Computed values

At the DFT-HSE06 level, tetragonal AgIn2AsTe2 (I-4m2, No. 119) shows a computed smallest direct gap of 0.482 eV and a hole mass (harmonic mean over directions) of 0.124 m_e.
According to mTASK, tetragonal Hf2Pt2TlSb (I-42d, No. 122) has a computed smallest direct gap of 1.139 eV.
At the GW (G0W0@HSE06) level, orthorhombic Pb3ZnSSe3 (Amm2, No. 38) (at 1.5 gigapascals) shows a computed smallest direct gap of 0.822 eV.
At the HISS level, SiGe (Pmma) shows a computed smallest direct gap of 1.410 eV.
According to DD-r²SCANH, RbLiSnCl6 (P312) (-1.6% biaxial strain in the (0001) plane) has a computed smallest direct gap of 6.743 eV.
According to DFT-PBEsol, BaTiO3 (R-3) has a computed smallest direct gap of 3.590 eV. As measured, BaTiO3 (tetragonal, P4mm) has a smallest direct gap of 3.05 eV (single crystal, 298 K, from k^2 extrapolation, optical absorption edge).
At the GFN1-xTB (tight binding) level, BN (F-43m) (-0.5% biaxial strain in the (111) plane) shows a computed smallest direct gap of 9.820 eV. Experimentally, BN (hexagonal layered, P63/mmc) has a smallest direct gap of 6.36 eV (film, 300 K, photocurrent excitation spectroscopy).
According to TM, K3LuH2F4 (C2/m) has a computed smallest direct gap of 4.231 eV.
At the DFT-HSE06 level, rhombohedral RbNa2P (R3m, No. 160) (in the unit cell of CsNa2P) shows a computed smallest direct gap of 0.378 eV.
At the optPBE-vdW level, rhombohedral yttrium oxide bromide (R-3m, No. 166) shows a computed smallest direct gap of 4.184 eV.
According to TASK, monoclinic AgCd2SbSe4 (Cm, No. 8) has a computed smallest direct gap of 1.709 eV.
According to HISS+SOC, Rb2TlI3 (Immm) (+1.5% biaxial strain in the (001) plane) has a computed smallest direct gap of 3.840 eV, an energy relative to the unstrained cell of 1.315 meV/atom and a mean in-plane stress, positive in tension of 0.285 GPa.